Crystal & Space group & Case & Theory & Remark & Result & lab value \\
\hline
orthorhombic VFe$_2$Pd$_6$ & Fmmm & -3% strain applied along the [001] axis & r2SCAN & doubtful & net magnetic moment μ 0.62 μ_B/atom & - \\
triclinic MgMn$_5$Ti(PO$_4$)$_6$ & P1 & - & r2SCAN+U & - & volume magnetization μ$_{0M}$ 0.075 T & - \\
rhombohedral K$_4$BiSc$_3$O$_8$ & R$\bar{3}$m & - & r2SCAN+SOC & - & valence-band spin-splitting energy 0.00 meV; VB spin-splitting coefficient α 0.00 eV Å; CB spin splitting 0.00 meV; conduction band spin splitting parameter α$_c$ 0.00 eV Å & - \\
cubic lutetium oxide & - & H$_{i}$, at the chemical potential limit most favorable to the defect & r2SCAN with HSE06 band edges & - & E$_f$(q = +1, E$_F$ = E$_{VBM}$) -1.67 eV; E$_f$(q = -1, E$_F$ = E$_{VBM}$) 4.82 eV & - \\
Ca3Ag2Al7 & R-3m & - & r2SCAN & - & superconducting transition temperature for μ* = 0.10 0.29 K; superconducting transition temperature for μ* = 0.16 0.00 K & - \\
monoclinic Na$_3$AlTe$_3$ & P2$_1$/c & - & r2SCAN+rVV10 & - & K/μ 2.33; longitudinal acoustic velocity 2.86 km/s; transverse sound velocity 1.50 km/s; Debye velocity 1.67 km/s; Debye temperature (Θ$_D$) 159 K; minimum lattice thermal conductivity 0.33 W m-1 K-1 & - \\
CaTaO2N & Pmc21 & - & r2SCAN & - & per-axis u$_{rms}$ of N at T = 0 K 5.5 pm; per-axis u$_{rms}$ of N at room temperature 7.6 pm; per-axis u$_{rms}$ of O at T = 0 K 5.7 pm; per-axis u$_{rms}$ of O at room temperature 8.1 pm; per-axis u$_{rms}$ of Ca at T = 0 K 4.9 pm; per-axis u$_{rms}$ of Ca at room temperature 8.6 pm & - \\
orthorhombic Cs$_2$Te$_3$ & Cmc2$_1$ & - & r2SCAN and r2SCAN+rVV10 & signs depend on the cell's orientation & ionic part of the EO coefficient r$_{33}$ 13.9 pm/V; ionic part of the EO coefficient r$_{51}$ 9.93 pm/V; ionic part of the EO coefficient r$_{13}$ 11.6 pm/V; ionic part of the EO coefficient r$_{42}$ 1.89 pm/V; ionic part of the EO coefficient r$_{23}$ 0.43 pm/V & - \\
Fe7Co4Ga & P-1 & - & r2SCAN & - & average Bader volume of Fe 11.4 Å^3; average Bader volume of Co 11.9 Å^3; average Bader volume of Ga 12.8 Å^3 & - \\
tetragonal manganese gallium selenide & I$\bar{4}$ & - & HSE06 & - & electronic contribution to the dielectric constant 6.13; real part of the refractive index 2.48; optical anisotropy Δn 0.032; electronic zero-frequency reflectivity R(0) 0.180; electronic polarizability 26.6 Å³ per formula unit & - \\
IrTe$_2$/1L MoSi$_2$N$_4$ & - & - & r2SCAN+rVV10 with HSE06 band edges & this method failed a lab check: a barrier's change between two contacts, against spectra & Schottky barrier height for electrons 1.36 eV; Schottky barrier height for holes 1.02 eV & - \\
tetragonal NiRh$_{12}$Ir$_3$ & P4/mmm & Ir-193 Mossbauer data & r2SCAN & - & site-averaged isomer shift δ$_{IS}$ (rel. to Ir metal) 0.70 mm/s & - \\
rhombohedral NiPtTe$_3$ & R$\bar{3}$m & - & r2SCAN+rVV10 & - & rigidity modulus 27.8 GPa; Young's modulus E 71.5 GPa; Poisson's ratio ν 0.29; ρ 9.22 g/cc; K 45.9 GPa; universal elastic anisotropy index 3.1 & - \\
tetragonal AcMoO$_4$ & I4$_1$/a & - & r2SCAN+U & - & calculated smallest direct gap 1.49 eV; calculated band gap with SOC 1.40 eV & - \\
hexagonal ordered FrZn$_{0.5}$Cd$_{0.5}$As & P$\bar{6}$m2 & under biaxial strain of +0.5% in the (0001) plane & HSEsol+SOC & doubtful: so small a gap may close between the k-points & calculated E$_g$ 0.05 eV & - \\
orthorhombic Ba$_2$SrMgIn$_2$ & Pmc2$_1$ & - & r2SCAN & - & average volume per atom 37.7 A^3/atom & - \\
WIrB4 & P-6m2 & - & r2SCAN & - & rigidity modulus 194 GPa; Young's modulus E 482 GPa; Poisson's ratio ν 0.25; ρ 12.4 g/cc; K 308 GPa; universal elastic anisotropy index 0.53 & - \\
monoclinic LaBi$_5$O$_9$ & Cm & conduction electrons & r2SCAN+SOC & - & maximum PF/τ at room temperature 6.1 ×10¹⁰ W/(m K² s); maximum PF/τ at 600 K 14 ×10¹⁰ W/(m K² s); maximum PF/τ at 900 K 21 ×10¹⁰ W/(m K² s) & - \\
t-HfO$_2$(101)/Cu$_2$CdSiSe$_4$(110) interface & - & - & r2SCAN+rVV10 with HSE06 band edges & - & valence band offset of HfO$_2$ with respect to Cu$_2$CdSiSe$_4$ -3.22 eV; conduction band offset of HfO$_2$ with respect to Cu$_2$CdSiSe$_4$ 1.51 eV & - \\
tetragonal Sc$_2$OsNi & P4/mmm & - & PET-OMat-S (machine-learned potential) & - & Hill shear modulus 55.64 GPa; aggregate Young's modulus Y (VRH) 145.3 GPa; elastic modulus C$_{11}$ 221.4 GPa; elastic modulus C$_{12}$ 77.72 GPa; elastic modulus C$_{13}$ 83.56 GPa; elastic modulus C$_{33}$ 191.6 GPa & - \\
tetragonal TiMoC(110) slab & I4$_1$md & 7.5 Å thick layer & LDA & - & calculated E$_g$ 0.00 eV & - \\
cubic TiCoRhIn & F$\bar{4}$3m & - & r2SCAN & - & bulk modulus 171 GPa & - \\
Cs2Tl2ZnF6 & C2/m & - & r2SCAN & - & m$_h$* (9° from c*) 2.6 m0; hole effective mass along b 3.1 m0; m* of holes at 9° from the a-axis 23 m0 & - \\
2H-aluminum nitride & - & Hf$_{Al}$–Sc$_{Al}$ & r2SCAN & - & binding energy E$_b$ for Hf$_{Al}^{•}$ + Sc$_{Al}^{×}$ → (Hf$_{Al}$–Sc$_{Al}$)$^{•}$ (> 0 is attractive) 0.02 eV; binding energy E$_b$ for Hf$_{Al}^{×}$ + Sc$_{Al}^{×}$ → (Hf$_{Al}$–Sc$_{Al}$)$^{×}$ (> 0 is attractive) 0.51 eV; binding energy E$_b$ for Hf$_{Al}$′ + Sc$_{Al}^{×}$ → (Hf$_{Al}$–Sc$_{Al}$)′ (> 0 is attractive) 0.79 eV & - \\
tetragonal HfFeAs & P4/nmm & - & r2SCAN & - & main component V$_{zz}$ of the EFG tensor at As 5.31 ×10²¹ V/m²; η of the EFG at As 0.00; size of the As NMR quadrupolar coupling C$_Q$ 40.0 MHz; highest pure quadrupole resonance frequency of arsenic 20.0 MHz & - \\
Cs2NiGe2O6 & C2221 & - & PBE+U & - & net magnetic moment μ 0.18 μ_B/atom & - \\
monoclinic Rb$_2$SrUSe$_4$ & P2/m & - & r2SCAN+rVV10 shifted to the HSE06 gap & - & refractive index n for 589 nm light polarised at 42° to the c axis 2.08; RI at 589 nm (vibration direction 24° from a) 2.22; real part of the refractive index for E ∥ b at 589 nm 2.26 & - \\
tetragonal LaFeGe$_3$ & I4mm & under biaxial strain of -1.5% in the (001) plane & SevenNet-0 (machine-learned potential) & - & average volume per atom 18.9 A^3/atom & unstrained LaFeGe3 (I4mm): volume 19.01 Å³/atom (295 K, diffraction) \\
orthorhombic Cs$_2$PtTe$_2$ & Immm & - & r2SCAN+rVV10 shifted to the HSE06 gap & - & calculated absorption onset relative to the band gap 0.65 eV; direct absorption onset at α = 10 μm⁻¹ 2.79 eV; direct absorption coefficient at 589 nm 0.00 per μm; ideal solar conversion efficiency of a 0.5 micron thick PV cell without phonon-assisted absorption 9.7 % & - \\
trigonal SrYNi$_2$P$_2$ & P$\bar{3}$m1 & - & r2SCAN & - & free-carrier plasma energy without interband screening 3.73 eV; minimum unscreened plasma energy over polarizations 0.78 eV; opaque-surface solar absorptance α$_{sol}$ 50 %; daylight transmission at 10 nm thickness 43 %; mean interband ε″ (800–2500 nm) 21 & - \\
orthorhombic NiRhPtGe & Fmmm & - & r2SCAN & - & minimum nickel–germanium bond distance d$_{min}$ 2.43 Å; minimum rhodium–germanium bond distance d$_{min}$ 2.50 Å; minimum nickel–platinum bond distance d$_{min}$ 2.64 Å & - \\
rhombohedral KIrS$_2$ & R3m & +1.5% strain applied along the [0001] axis & SOGGA11-X & - & calculated E$_g$^dir 4.484 eV; E$_{strained}$ − E$_{unstrained}$ 1.381 meV per atom; applied uniaxial stress (σ > 0 for tension) 1.413 GPa & - \\